Computed values

Crystal	Symmetry	System	Method	Remark	Result	experiment
Sn$_3$TeSe$_5$	-	two-dimensional structure	LDA	-	calculated band gap 0.47 eV	-
TiWN	P3m1	using the TiWC cell parameters	GGA-PBEsol	-	resistivity from phonons at 300 K (in the basal plane) 18.21 μΩ cm; resistivity from phonons at 300 K (along c) 14.90 μΩ cm; electron-phonon coupling constant λ 0.446; electrons' mean free path at 300 K 6.070 nm	-
Ba$_3$Pb$_6$As$_4$S$_{15}$	R3m	-	HSE06	-	calculated least direct gap 2.53 eV; calculated band gap with spin-orbit coupling 2.12 eV	-
TiW$_4$C$_5$	R3m	-	r²SCAN	-	density 13.52 g/cm³; energy above competing phases 27 meV/atom; cohesive energy 7.79 eV/atom; states at Fermi level 0.11 per eV per atom	-
scheelite-type NaLaMo2O8	I-4	-	HSE06	-	calculated least direct gap 5.05 eV	-
CaTiOF$_4$	Cc	-	at 0 K, PBEsol	-	largest clamped Pockels coefficient r 32.06 pm/V; largest clamped n³r 196.1 pm/V; largest clamped n³r over the permittivity along the field 16.38 pm/V	-
MgIn$_2$SnAs$_4$	I-42m	-	r2SCAN+rVV10	-	energy of formation -0.38 eV per atom	-
HfS2	P-3m1	-	r²SCAN	-	volume 23.6 Å³ per atom	-
Cs$_2$PtI$_2$Cl$_4$	I4/mmm	-	HSE06	-	calculated least direct gap 0.79 eV	-
MnNi$_2$	I4/mmm	-	r2SCAN+rVV10	-	largest atomic moment 3.49 μB; magnetisation 0.00 T; size of the spin polarisation at Fermi level 0.0 %; lead of parallel spins over the best other order -42.8 meV per magnetic atom	-
TaCo$_2$RhH	P4/mmm	-	r²SCAN	-	net moment 0.19 μB per atom	-
KMn$_4$AsSe$_3$	Amm2	-	r2SCAN+rVV10	-	net moment 0.00 μB per atom	-
CuThNSe	R-3m	-	r2SCAN+rVV10	-	energy of formation -1.44 eV per atom	-
LaScGe3	P63/mmc	-	r²SCAN	-	density 5.99 g/cm³; energy above competing phases 28 meV/atom; cohesive energy 4.71 eV/atom; states at Fermi level 0.51 per eV per atom	-
tetragonal thallium perrhenate	-	-	G0W0 from r2SCAN (with r2SCAN's spin-orbit coupling added)	-	calculated least direct gap by G0W0 with spin-orbit coupling 5.40 eV; calculated excess of the least direct gap over the band gap by G0W0 with spin-orbit coupling 0.05 eV	-
Mn$_4$FeRu	Cmmm	-	r²SCAN	the magnetic order is undecided	largest atomic moment 3.66 μB; magnetisation 0.00 T; size of the spin polarisation at Fermi level 0.0 %; lead of parallel spins over the best other order -267 meV per magnetic atom	-
K$_2$Mn(SO$_4$)$_2$·2H$_2$O	P-1	-	r2SCAN+U	-	largest atomic moment 4.29 μB; magnetisation 0.00 T; lead of parallel spins over the best other order -2 meV per magnetic atom	-
lanthanum dialuminide (LaAl$_2$)	P6/mmm	-	GGA-PBEsol	-	density 4.55 g/cm³; states at Fermi level 0.56 per eV per atom	LaAl2 (Fd-3m): density 4.74 g/cm³ (X-ray density)
ScZrTc	P4/nmm	-	r2SCAN+rVV10	-	largest atomic moment 0.19 μB; magnetisation 0.00 T; size of the spin polarisation at Fermi level 0.0 %; lead of parallel spins over the best other order -16 meV per magnetic atom	-
In$_2$SeS	-	two-dimensional structure, bilayer, parallel stacking, S above a hollow site	PET-OMAD-S+D3(BJ) (machine-learned potential)	-	binding energy of the two layers 0.464 J/m²	-
Lu3Os7B2	R-3m	-	GGA-PBE	-	volume 15.5 Å³ per atom	-
KScBrCl$_2$	Cmcm	-	r2SCAN+rVV10	-	least plasma energy over polarisations 0.69 eV; share of sunlight that a flat surface absorbs 78 %; plasmonic quality −ε1/ε2 at 633 nm 0.00; reflectance at 633 nm 13 %	-
gray antimony (Sb)	-	uniaxial [1-100] strain of -1%	MACE-MPA-0 (machine-learned potential)	doubtful: it relaxed to a cell whose proportions differ from the given one's by over 8%	volume 32.3 Å³ per atom	unstrained Sb (R-3m): volume 29.99 Å³/atom (78 K, diffraction)
MgMnTe$_2$	P-4m2	-	r2SCAN+rVV10	-	energy of formation -0.78 eV per atom	-